tetragonal Ni₅GaP (P4/mmm, tetragonal) was studied in PBEsol, where its ΔHf equals -0.5 eV atom⁻¹.
Within r2SCAN+rVV10, monoclinic KThSb₂Se₆ (P2₁/c, monoclinic) is found to have an abs(CQ) for Th of 796 MHz and a max. NQR freq. (Th) of 223 MHz.
rhombohedral In₃AlP₃Bi (R3m, rhombohedral) was studied in PET-OMAD-S (machine-learned potential), where its isotropic shear modulus μ (Hill approximation) equals 24.22 GPa, its Young's modulus (Voigt–Reuss–Hill average) equals 63.64 GPa, its elastic modulus C11 equals 91.53 GPa, its elastic modulus C12 equals 39.26 GPa, its elastic modulus C13 equals 36.12 GPa and its elastic modulus C33 equals 106.8 GPa.
β-Mg₂Si was studied in OFR2, where its bulk modulus K equals 59 GPa. In the lab, it shows a bulk modulus of 55 GPa.
orthorhombic TaVNbRu (Imma, orthorhombic) was studied in HSE06, where its ΔHf equals -0.3 eV atom⁻¹.
Within r2SCAN+U, triclinic MgCr₂O₂(PO₄)₂ (P1, triclinic) is found to have an elastic modulus c11 of 218 GPa, an elastic modulus c12 of 63.0 GPa, an elastic modulus c13 of 67.4 GPa, an elastic modulus c22 of 206 GPa, an elastic modulus c23 of 77.9 GPa and an elastic modulus c33 of 252 GPa.
monoclinic C₁₀H₁₂I₄N₂Pb (P2₁/c, monoclinic) was studied in r2SCAN+rVV10 shifted to the HSE06 gap, where its refractive index extrapolated to infinite wavelength equals 2.13, its electronic contribution to the dielectric constant equals 4.54, its index of refraction n for 589 nm light equals 2.30, its optical anisotropy Δn in the long-wavelength limit equals 0.068, its 589 nm birefringence equals 0.064 and its direct absorption edge (α = 1 μm⁻¹) equals 2.69 eV.
The (110) surface of Ge3Si (I-42d) (15.9 Å film, hydrogen-capped) was studied in HISS, where its surface ionization energy equals 4.9 eV.
Within vdW-DF3-opt2, hcp Gd (P63/mmc) is found to have a bulk modulus K of 37 GPa. As measured, it has a bulk modulus of 38.3 GPa.
Within r2SCAN+rVV10, a NbN(100) (Fm3̄m)/PbCl₂(001) (Pnma) stack, fit 3 (remark: this method failed a lab check: work of separation) is found to have a work of separation of 0.724 J m-2.
A sulfur-for-oxygen substitution (SO) in alpha-MoO₃ (4c (0.23, 0.25, 0.03)) was studied in HSE06 (remark: further charges may be stable), where its ε(+4/+3) − Ev equals 1.81 eV, its Ec − ε(+4/+3) equals 1.73 eV, its ε(+3/0) − Ev equals 2.25 eV and its Ec − ε(+3/0) equals 1.30 eV.
Within r2SCAN + spin-orbit coupling, monoclinic Na₂Mn(CO₃)(PO₄) (P2₁/m, monoclinic) is found to have a magnetocrystalline anisotropy constant of 0.37 MJ/m³, a magnetic anisotropy ΔE of 0.35 meV per magnetic atom, an anisotropy field of 3.0 T, a magnetic hardness parameter κ of 2.21, a theoretical maximum energy product of 19 kJ/m³ and a spin magnetization of 0.31 T.
Within r2SCAN with HSE06 band edges, Sn on Sb's site in TaRuSb (F-43m) (in the growth that favours it most) is found to have a defect formation energy at the valence band maximum (q = 0) of 0.81 eV and a defect formation energy at the valence band maximum (q = -1) of 0.82 eV.
Within r²SCAN, Ge7Si9 (Pm) is found to have an electron effective mass m* of 0.31 m0.
The (111) surface of TiTaMn6 (Fm-3m) was studied in r²SCAN, where its surface energy σ equals 1.9 J m-2.
Within r2SCAN-L, orthorhombic TiNbSi₄C₆ (Pmm2, orthorhombic) is found to have a ΔHf of -0.2 eV atom⁻¹.
Mg3Pd2Pt2 (C2/m) was studied in r²SCAN, where its cell volume per atom equals 16 Å³/atom.
orthorhombic Sc₂TiO₅ (Cmc2₁, orthorhombic) was studied in r²SCAN, where its ⟨ε_static⟩ equals 17.2, its average polar optical phonon (POP) energy equals 86 meV and its mean energy of the phonon modes ⟨Eph⟩ equals 49 meV.
Sr3In(BO3)3 (R-3) was studied in r²SCAN, where its bulk modulus K equals 90 GPa.
monoclinic Pd₇Sn₃ (C2/m, monoclinic) was studied in PET-OMat-S (machine-learned potential), where its ΔHf equals -0.5 eV atom⁻¹.
tetragonal ordered GaP₀.₈As₀.₂ (I4̄m2, tetragonal) was studied in r2SCAN+SOC, where its ΔHf equals -0.5 eV atom⁻¹.
Within r²SCAN, monoclinic Ba₂(TeO₂)(TeO₃) (Pm, monoclinic) is found to have a low-frequency dielectric constant of 11.
Within r²SCAN, monoclinic Sc₃Ir₂Ga₄ (C2/m, monoclinic) is found to have a cell volume per atom of 17 Å³/atom.
Within r²SCAN, cubic Ba₃SiO₅ (P4̄3m, cubic) is found to have an electron effective mass m* of 0.45 m0.